DFT results

Nb3Fe8Cu [R3m, rhombohedral] was studied in r2SCAN + SOC, where its orbital moment per Cu atom (M ∥ c) equals -0.003 μB and its Cu orbital moment for magnetization along the a axis equals 0.001 μB. α-Mn2SiO4 was studied in PBE0, where its cell parameter a equals 10.602 Å, its b-axis length equals 6.262 Å and its c equals 4.893 Å. Experimentally, it has a = 10.596, b = 6.257, c = 4.902 Å (diffraction, on the paper's own axes). Within DFT-r2SCAN, Zr3Pd3In2Al [Amm2, orthorhombic] is found to have an imaginary part of the dielectric constant due to interband transitions at 0.5 eV of 22, an imaginary part of the dielectric constant due to interband transitions at 0.75 eV of 34, an imaginary part of the dielectric constant due to interband transitions at 1 eV of 30, an imaginary part of the dielectric constant due to interband transitions at 1.25 eV of 28, an imaginary part of the dielectric constant due to interband transitions at 1.5 eV of 30 and an imaginary part of the dielectric constant due to interband transitions at 2 eV of 29. Within r2SCAN + SOC, p-type carriers in vacancy-ordered double perovskite Cs2HfI6 is found to have a 300 K Seebeck coefficient when doped to 1e+18 carriers per cubic centimeter of 581 μV/K, a 300 K Seebeck coefficient when doped to 1e+19 carriers per cubic centimeter of 385 μV/K, a 300 K Seebeck coefficient when doped to 1e+20 carriers per cubic centimeter of 207 μV/K and a 300 K Seebeck coefficient when doped to 1e+21 carriers per cubic centimeter of 96 μV/K. Within DFT-r2SCAN, the (101) surface of KBa2Bi2O7 [I4/mmm] is found to have an E_surf of 0.62 J/m². Within BEEF-vdW, Ba2RuRhPb2 [P-4m2] is found to have a minimum optical phonon frequency ω_min at the Γ point (imaginary modes negative) of 49.92 cm⁻¹. Within MACE-MPA-0 (machine-learned potential), YNiInSi2 [I-4m2, tetragonal] is found to have a formation energy from the elements of -0.38 eV per atom. Within r2SCAN with HSE06 band edges, carbon incorporated on the oxygen sublattice (CO) in Ag2Ta4O11 [R-3c, rhombohedral] (Wyckoff site 36f, x = 0.03, y = 0.28, z = 0.53, chemical potentials fixed by the decomposition phases) (remark: further charges may be stable) is found to have a charge-state +2 formation energy (E_F at the VB maximum) of 4.69 eV, a charge-state 0 formation energy (E_F at the VB maximum) of 9.47 eV, a charge-state -1 formation energy (E_F at the VB maximum) of 11.42 eV and a charge-state -2 formation energy (E_F at the VB maximum) of 13.67 eV. ordered Ba0.5Ca0.5 [Fd-3m, cubic] was studied in HISS+SOC, where its calculated E_g equals 0.00 eV. Within r2SCAN+rVV10, Al3H7S [P3m1] is found to have a minimum Al–H interatomic distance of 1.69 Å and a minimum Al–S interatomic distance of 2.30 Å. The (111) surface of half-Heusler YPdSb [F-43m] (ending in half a plane of Y over Sb and, on the other side, ending in half a plane of Y over Pd) was studied in DFT-r2SCAN, where its mean surface energy γ equals 1.60 J/m² and its mean tensile surface stress averaged over in-plane directions equals 0.1 N/m. Within DFT-r2SCAN, Ag3Ge2 [P-6m2, hexagonal] is found to have an atomic volume of 17.9 Å^3/atom.